## tetragonal Ti3Bi4O12
DD-RSH-CAM results
calculated DD-RSH-CAM band gap: 3.44 eV
experiment: Ti3Bi4O12 (orthorhombic layered perovskite (Aurivillius), Aea2): band gap 3.33 eV (powder, UV-vis diffuse reflectance spectroscopy)